First-principles data

orthorhombic In$_2$Al$_2$N$_3$P (Pmm2) by DFT-HSE06 → DOS within ~0.2 eV of E$_F$ 0.039 states/eV per atom
L10 iron platinum (P4/mmm), at p = 6 GPa by SCAN → DOS within ~0.2 eV of E$_F$ 0.564 states/eV per atom, Fermi velocity averaged over the Fermi surface 5.825 10⁵ m/s, spin polarisation of the electronic states near the Fermi level -50.57 %, largest on-site spin moment 3.206 μB [observed: FePt (P4/mmm): ordered moment = 2.8 μB (for Fe, by neutron diffraction, on a bulk sample)]
CrCo2 (Cmcm) by WC → DOS within ~0.2 eV of E$_F$ 1.121 states/eV per atom
monoclinic Nb$_2$WMo$_2$S$_{10}$ (Cm), freestanding sheet, 2 layers thick by HSEsol → DOS within ~0.2 eV of E$_F$ 0.234 states/eV per atom
rhombohedral Rh$_4$Ni (R$\bar{3}$m), (0001) surface plane, 10.7 Å thin film by WC → DOS within ~0.2 eV of E$_F$ 1.739 states/eV per atom, spin polarisation of the electronic states near the Fermi level -12.06 %, largest on-site spin moment 0.531 μB
tetragonal Y$_2$CuZnP$_2$O$_2$ (P$\bar{4}$m2), at the lattice parameters of Y$_2$CuZnAs$_2$O$_2$ by DFT-HSE06 → DOS within ~0.2 eV of E$_F$ 0.153 states/eV per atom
rhombohedral ZrTi$_2$Se$_6$ (R$\bar{3}$) by DFT (LDA) → DOS within ~0.2 eV of E$_F$ 0.273 states/eV per atom
WPt4Cu3 (I4/mmm), (100) surface, 5.8 Å film by BEEF-vdW → DOS within ~0.2 eV of E$_F$ 0.785 states/eV per atom